DFT results

HSE06 gives W2O5Cl2 [Cmm2] a computed band gap of 2.61 eV. HSE06 gives Rb2HfS3 [P6_3/mcm] a computed band gap of 1.90 eV. HSE06@PBE predicts that ordered AlSe0.75S0.25 [P3m1] (biaxially strained by +1.6% in the (0001) plane) has a computed band gap of 1.84 eV. r2SCAN+rVV10 gives SnTaO2F3 [Cc] (without spin polarization) a computed band gap of 3.65 eV. WC gives rocksaline MgMoN2 (at 16 GPa) a computed band gap of 0.87 eV. G0W0 with spin-orbit coupling predicts that Bi2Ti3Sb2O12 [R3] has a computed band gap of 3.76 eV. HSE06 gives CaCuN [P6_3/mmc] a computed band gap of 0.65 eV. r2SCAN predicts that La4Ga3 [I-43d] has a computed band gap of 0.00 eV. HSE06 gives BeZnS2 [P3m1] a computed band gap of 4.19 eV. PBEsol predicts that ordered YSc0.5Ga0.5N2 [R-3m] has a computed band gap of 0.50 eV. HSE06 gives HgZn2S3 [P3m1] a computed band gap of 1.80 eV. HSE06 predicts that KRe2N5 [R-3m] has a computed band gap of 0.28 eV. r2SCAN+rVV10 predicts that Pb6MoO6(BO3)2 [Cmcm] has a computed band gap of 2.39 eV. PBE0 gives strontia [P6_3/mmc] a computed band gap of 5.41 eV. Experimentally, SrO (rocksalt, Fm-3m) has a band gap of 6.1 eV (powder, O K-edge XES and XAS). HSE06@PBE gives rock-salt BaSe [Fm-3m] (+1% biaxial strain in the (001) plane, other dimensions held) a computed band gap of 2.73 eV. Experiment gives unstrained BaSe (Fm-3m) a band gap of 3.7 eV. r2SCAN+U gives Ba2MoO4 [Immm] a computed band gap of 0.00 eV.